r2SCAN predicts that Ti3SnH (No. 221) has an average titanium spin moment with its induced spin polarisation included of 0.46 Bohr magnetons. r2SCAN+U predicts that FeO (iron(II) oxide) (No. 15) has a calculated band gap of 1.79 eV. r2SCAN gives BaCuAg (No. 187) an unscreened Drude plasma energy of 4.10 eV, a minimum unscreened ħω_p over polarizations of 3.37 eV, a lowest-energy plasmon of 5.88 eV, a LSPR quality factor −ε′/ε″ (λ = 633 nm) of 0.54, a solar absorptance at zero transmittance of 44 % and a VLT (10 nm film) of 41 %. PBEsol predicts that Ti2Ta2Nb2C3 (C2/m) (-0.75% biaxial strain in the (001) plane) has a cell volume per atom of 13.3 Å3/atom. PBEsol+SOC gives NbPt2 (No. 71) an rms electron speed at EF of 0.63 ×10⁶ m/s, an electron–phonon coupling-weighted log-average phonon energy ħω_log of 16 meV, a coupling-weighted RMS phonon energy of 18 meV, an electron-phonon coupling constant λ times mean square phonon energy of 130 meV², a phonon energy ħω where cumulative λ(ω) reaches λ/2 of 17 meV and a high-energy cut-off of the phonon spectrum of 34 meV. r2SCAN+SOC gives p-type carriers in ordered CdTe0.5S0.5 (No. 122) a S (600 K, doping 1e+18 cm⁻³) of 596 μV/K, a S (600 K, doping 1e+19 cm⁻³) of 401 μV/K, a S (600 K, doping 1e+20 cm⁻³) of 224 μV/K and a S (600 K, doping 1e+21 cm⁻³) of 91 μV/K. r2SCAN+U predicts that BaYCuFeO5 (No. 99) (absolute temperature 300 K) has a 50% quantile of the κL-weighted phonon frequency distribution for a 100 nm grain size of 103 cm-1 and a 90% quantile of the κL-weighted phonon frequency distribution for a 100 nm grain size of 358 cm-1. As measured, SeOF2 (Pca21) at ambient pressure has a volume of 16.44 Å³/atom (diffraction). rVV10 gives SeOF2 (seleninyl fluoride) (No. 11) (under 2 GPa pressure) a cell volume per atom of 14.2 Å3/atom. r2SCAN gives Hf4InSiC2 (P-6m2) a nearest-neighbour bond length d(Hf–C) of 2.26 Å, a nearest-neighbour bond length d(Hf–Si) of 2.81 Å and a nearest-neighbour bond length d(Hf–In) of 3.12 Å. PET-MAD-S 1.6 (machine-learned potential) gives zinc-blende MgSe (F-43m) (+2.25% biaxial strain in the (111) plane) an energy difference ΔE with respect to the unstrained lattice of 7.439 meV/atom and an average in-plane stress (tensile positive) of 1.957 GPa. r2SCAN+D4 gives Ta2NbS6 (No. 12) a calculated band gap of 0.00 eV. r2SCAN predicts that Y2Rh12Si7 (No. 147) has an orbital-resolved DOS at EF for Y 4d (eV⁻¹ per Y atom) of 0.27, an orbital-resolved DOS at EF for Rh 4d (eV⁻¹ per Rh atom) of 0.31 and an orbital-resolved DOS at EF for Si 3p (eV⁻¹ per Si atom) of 0.18.